According to anisotropic Eliashberg theory in PBEsol, Ba2Al2GeSi [P-6m2] has a superconducting critical temperature Tc (anisotropic Migdal–Eliashberg) of 4.2 K.
At the HSE06+D3 level, rhombohedral Sc2CO [#166] shows a theoretical bandgap energy of 0.32 eV.
At the PBEsol level, trigonal GeSiO4 [#150] (remark: doubtful) shows a reciprocal of the direction-averaged inverse hole effective mass of 2.152 m_e.
According to r2SCAN+rVV10, for the best-conducting or the mean polarisation, tetragonal barium niobium oxide Ba2NbO4 [#139] has a ħω_p of the lowest plasmon (most conductive polarisation or polarisation average) of 1.80 eV.
According to PBEsol, trigonal hafnium molybdenum nitride HfMoN [#156] has a c13 of 150.1 GPa, a c33 of 443.1 GPa, a c44 of 103.7 GPa, a direction-averaged Drude plasma frequency of 4.579 eV, a Drude ħω_p (ab-plane component) of 4.465 eV and a Drude plasma energy ħω_p along the c axis of 4.799 eV.
At the r2SCAN+rVV10 level, NbO2(ClO2) [C2] shows a wavenumber of the softest optical phonon of -43 cm-1 and a wavenumber of the highest vibrational mode at the Brillouin zone center with TO–LO splitting of 893 cm-1.
According to MACE-MPA-0 (machine-learned potential), rhombohedral Cd2GeSiO6 [#146] has a c44 of 28.56 GPa, a Poisson's ratio from the Hill-averaged bulk and shear moduli of 0.340, a polycrystalline longitudinal elastic wave velocity vl of 6.016 km s⁻¹, a transverse sound velocity vt of the polycrystalline aggregate of 2.964 km s⁻¹ and a Debye temperature from elastic constants of 442.0 K.
According to r2SCAN+rVV10, LiPH2 [P-421m] has a theoretical bandgap energy of 3.36 eV.
According to VASP (PBEsol with hybrid band edges), Si with 10% Ge, doped with 10^18.5 cm⁻³ B, grown at 900 °C (remark: in holes, at the solubility limit) has a common logarithm of the doping limit per cubic centimetre of 19.35.
According to r²SCAN, monoclinic SbBO3 [#14] (treated as non-magnetic) has a density ρ of 4.07 g/cm^3 and a cohesive energy of the solid of 5.36 eV per atom.
At the the study of a defect (r2SCAN, against HSE06's band edges, with one trapped carrier's self-interaction removed) level, interstitial H in Ca3Sb2 [Pnma] shows an E_f(defect) at EF = (EV + EC)/2 for the most favorable chemical potentials of 0.48 eV.
According to the RPA on the volume (on PBEsol's orbitals), monoclinic sodium lithium aluminum fluoride Na2LiAlF6 [#14] has a RPA equilibrium volume of 10.47 Å3/atom. Measurements on Na2LiAlF6 (P21/c) find a volume of 10.65 Å³/atom (diffraction).
At the r²SCAN level, K2CaTiO4 [I-4] shows a density ρ of 2.65 g/cm^3 and a cohesive energy of the solid of 5.21 eV per atom.
At the PET-OMat-S (machine-learned potential) level, cubic intermetallic MoCoAgCu [#216] shows a formation energy from the elements of 0.41 eV per atom.
At the r2SCAN+U level, tetragonal molybdenum rhenium oxide MoReO6 [#129] shows a formation energy from the elements of -1.87 eV per atom.
According to r2SCAN+rVV10, aphthitalite (tripotassium sodium disulfate) has an average volume per atom of 14.1 Å3/atom. Measurements on it find a volume of 14.59 Å³/atom (diffraction).
At the PET-OMAD-S (machine-learned potential) level, Nowotny–Juza lithium zinc phosphide (under uniaxial strain of -0.75% in the [111] direction) shows a direction-averaged lattice contribution to the thermal conductivity at room temperature of 9.479 W/(m·K), a κL (⊥ c, 300 K) of 9.529 W/(m·K), a lattice thermal conductivity parallel to c (300 K) of 9.380 W/(m·K) and an isotopically pure lattice thermal conductivity κ_pure at room temperature, averaged over x, y and z of 9.684 W/(m·K).
According to r2SCAN with spin-orbit coupling, PtSnTe [P213] has a VBM spin splitting (r2SCAN) of 53 meV, a spin splitting at the bottom of the conduction band with the r2SCAN meta-GGA of 27 meV and a valence-band-edge valley splitting calculated with r²SCAN of 53 meV.
According to PET-OMAD-S+D3(BJ) (machine-learned potential), trigonal barium lithium sulfide BaLi2S2 [#164] has an average volume per atom of 21.0 Å3/atom.
According to r²SCAN, α-scandium (under 2 GPa pressure) has a density of electronic states g(E) within roughly 0.2 eV on either side of the Fermi level of 1.743 states/eV per atom and a ⟨vF⟩ of 2.638 10⁵ m/s.
According to PBEsol, tetragonal Sn2CSi [#115] has an average volume per atom of 21.1 Å3/atom.
At the r²SCAN level, monoclinic barium niobium oxide Ba5Nb2O10 [#6] shows a density ρ of 5.86 g/cm^3 and a cohesive energy of the solid of 6.08 eV per atom.
At the GW (G0W0@PBEsol) level, w-boron nitride [#186] (strained +1.5% in shear between [11-20] and [0001]) shows a theoretical bandgap energy of 6.72 eV. As measured, unstrained BN (h-BN, P63/mmc) has a band gap of 6.1 eV.
At the r²SCAN level, monoclinic NaBrF2 [#12] shows a formation energy from the elements of -1.79 eV per atom.
According to r2SCAN+rVV10 with independent particles and HSE06's gap, hexagonal thallium lutetium fluoride TlLuF6 [#174] (gap: HSE06, wavelength: 589, thickness: 500) has an electronic contribution to the relative permittivity at the independent-particle level of 2.70.
According to HSE06, trigonal lanthanum hafnium antimonide La3HfSb5 [#162] has a theoretical bandgap energy of 0.00 eV.
At the r²SCAN level, tetragonal potassium sodium manganese phosphide KNaMn4P4 [#123] shows a max. atomic moment of 3.52 Bohr magnetons, a magnetization of 0.00 T, a Fermi-level spin polarization magnitude of 0.0 % and a lowest energy among non-FM spin configurations, referenced to FM of -349 meV per magnetic atom.
At the HSE06 level, triclinic CaZrGeO5 [#2] shows a theoretical bandgap energy of 5.67 eV.
At the Boltzmann equation in PET-MAD, on a structure that the potential relaxed and DFT didn't level, tetragonal yttrium fluoroselenide (YSeF) [#129] (temperature: 300) shows a directionally averaged lattice contribution to the thermal conductivity at room temperature (MLFF + BTE) of 3.77 W/(m·K), a MLIP-BTE lattice thermal conductivity κL in the best-conducting direction at room temperature of 4.36 W/(m·K), a κL along the lowest-κ direction at room temperature (MLIP, BTE) of 2.60 W/(m·K), a ratio of maximum to minimum directional lattice thermal conductivity at room temperature from the Boltzmann transport equation with a machine learning interatomic potential of 1.68, an average isotopically pure lattice thermal conductivity at room temperature (BTE, machine-learning potential) of 3.81 W/(m·K) and an average fractional linewidth Γ/ω at room temperature from the phonon BTE with an ML potential of 3.3 %.
According to MACE-MPA-0 (machine-learned potential), L10 titanium aluminide has a bulk elastic modulus of 125 GPa. As measured, TiAl (γ, P4/mmm) has a bulk modulus of 110 GPa (298 K).
At the r²SCAN level, tetragonal intermetallic Ni2MnAl [#139] shows a modulus of rigidity (G) of 69 GPa and a Young's modulus (Y) of 182 GPa.
At the PBEsol level, HfTa2TiSi4 [Pmmm] (at 15 GPa) shows a length of lattice vector a of 3.526 Å, a lattice parameter b of 4.371 Å, a c lattice constant of 7.422 Å, a density ρ of 10.17 g/cm^3, a mean nearest-neighbour distance of 2.541 Å and a shortest Ta nearest-neighbour distance of 2.541 Å.